## hexagonal Zr₅Al₃C(0001) on hexagonal rhenium(0001)
r²SCAN+rVV10 results
W_sep: 4.30 J m-2
d_min (film–substrate): 2.54 angstrom
contact potential difference Φ(Zr₅Al₃C) − Φ(Re): -0.855 eV

## calcite-type CMnO₃
HSE06+D3 results
remark: D3 may have made this false
B0: 115 GPa
observed: bulk modulus = 107 GPa (calcite structure, powder, 300 K, high-pressure energy-dispersive XRD)

## Ge₂P₄Sr₃ (space group P2₁/c, #14)
r²SCAN+rVV10 results
first-order pressure coefficient of the electronic gap: -35.3 meV/GPa
computed dE_g/d ln V: 1.92 eV
computed V(∂Eg^dir/∂V): 1.85 eV
bulk modulus B: 54.5 GPa

## CsSe₃TmZn (space group Cmcm, #63), missing Se atom, 8f (0, 0.38, 0.56), growth conditions giving the lowest defect formation energy
r²SCAN+rVV10 with HSE06 band edges results
remark: further charges may be stable
formation energy with the Fermi level at midgap: 1.63 eV

## ordered Sc₀.₆In₀.₄N (space group R3̄m, #166)
r²SCAN+rVV10 results
electron band mass: 0.64 m_e

## Ba₂F₈Po (space group Imm2, #44)
r²SCAN shifted to the HSE06 gap+SOC results
long-wavelength refractive index: 1.70
optical permittivity ε_opt: 2.90
refractive index at 589 nm: 1.73
zero-frequency electronic birefringence Δn(0): 0.073
589 nm birefringence: 0.078
νd: 40

## As₃In₅Se₃ (space group P31m, #157), (101̄0)-oriented surface
DFT-r2SCAN results
surface ionization potential: 5.64 eV

## K₂S₂Zn (space group Ibam, #72)
r²SCAN+rVV10 results
electron band mass: 0.31 m_e

## DyK₂NpO₆ (space group Fm3̄m, #225)
DFT-HSE06 results
remark: 4f levels left out
computed VBM–CBM gap: 3.10 eV

## ordered Ba₀.₈Sr₀.₂Mg (space group P4/mmm, #123)
DFT-r2SCAN results
B0: 17 GPa

## AgBr₆I₂Li (space group P1̄, #2)
r²SCAN+rVV10 results
E_above_hull: 56 meV/atom
crystal binding energy relative to isolated atoms: 2.07 eV per atom
mass density: 4.57 g/cm3
ΔHf (incl. SOC): -0.418 eV per atom

## GeSiC3 (space group Cm)
DFT-HSE06 results
electronic density of states near the Fermi level (within about 0.4 eV): 0.104 states/eV per atom